Simulation summary

Q: What does r²SCAN+rVV10 give for tetragonal Ga2SnBi2 [I4/mmm]?
A: The ΔH_f is 0.2 eV per atom.

Q: What does r²SCAN+rVV10 give for trigonal In2TiCl6 [P-3m1]?
A: The ΔH_f is -1.5 eV per atom.

Q: What does r2SCAN give for MnPd2Zn3 [Pmmm]?
A: The ΔH_f is -0.4 eV per atom.

Task: estimate the r2SCAN result for cubic silicon diphosphate [Pa-3].
Answer: ΔH_f -2.5 eV per atom

Q: What does r2SCAN give for monoclinic YPd2F8 [C2/m]?
A: The ΔH_f is -2.4 eV per atom.

Q: What does r²SCAN+U give for triclinic AgFeV2O7 [P-1]?
A: The ΔH_f is -1.9 eV per atom.

Q: What does r2SCAN give for cubic TaOs4Al3 [Im-3m]?
A: The ΔH_f is -0.5 eV per atom.

Task: estimate the r²SCAN+D4 result for Al2BiSbO8 [Immm] (remark: doubtful: it includes the strain energy of another functional's geometry).
Answer: ΔH_f -2.2 eV per atom

Task: estimate the r2SCAN result for cubic Sr3Nb4O12 [Im-3].
Answer: ΔH_f -3.1 eV per atom

Q: What does r2SCAN give for rhombohedral Ca3Ni8Pt [R-3m]?
A: The ΔH_f is -0.3 eV per atom.

Q: What does r2SCAN give for orthorhombic W3CrB3 [Cmcm]?
A: The ΔH_f is -0.3 eV per atom.

Experiment gives NbSn0.3333 (alloy, Pm-3n) a formation enthalpy of -21.59 kJ/mol, or -0.1678 eV/atom (298 K, Knudsen effusion mass spectrometry at high temperature).
Task: estimate the PBEsol result for A15 Nb3Sn [Pm-3n].
Answer: ΔH_f -0.2 eV per atom